At the DFT (PBEsol) level, RuAl₃ in Pmmn shows a volume of 15.1 Å³/atom. At the r2SCAN meta-GGA level, Sc₆Fe₂Ga in Immm shows a volume of 20.1 Å³/atom. At the r2SCAN+rVV10 level, Ca₃TeSe₂ in Immm shows a volume of 27.8 Å³/atom. According to r2SCAN meta-GGA, Tl5Ag4Te4 in I4/m has a volume of 29.4 Å³/atom. At the r2SCAN meta-GGA level, FeCo₄ in R3̄m shows a volume of 11.0 Å³/atom. According to DFT (PBEsol), B2 nickel monoaluminide in Pm3̄m has a volume of 11.7 Å³/atom. Experimentally, it has a volume of 11.96 Å³/atom (diffraction). According to DFT (PBEsol), Ta2NbMo3 in R-3m has a volume of 17.0 Å³/atom. According to HSE06 hybrid DFT, BAl6N6As in R3m has a volume of 11.3 Å³/atom. According to HSE06+D3, carbon disulphide in Pnma (under 1.5 GPa) has a volume of 24.0 Å³/atom. At the r2SCAN+rVV10 level, Bi3SbTe6 in P21/m shows a volume of 35.6 Å³/atom. According to r2SCAN+rVV10, CePuBr6 in C2/m has a volume of 36.1 Å³/atom. At the r2SCAN meta-GGA level, Y₈PdGa₂ in C2/m shows a volume of 27.2 Å³/atom. At the HSE06 hybrid DFT level, AuAlGeSe₄ in I4̄ shows a volume of 25.0 Å³/atom. According to vdW-DF2, rock-salt yttrium antimonide has a volume of 32.1 Å³/atom. Experimentally, it has a volume of 29.28 Å³/atom (diffraction). According to r2SCAN meta-GGA, Rh₁₆W₇TeO₄₈ in Fmmm has a volume of 10.8 Å³/atom. At the HSE06 hybrid DFT level, TiRu in Pnma shows a volume of 14.7 Å³/atom. Experimentally, TiRu (Pm-3m) has a volume of 14.42 Å³/atom (diffraction).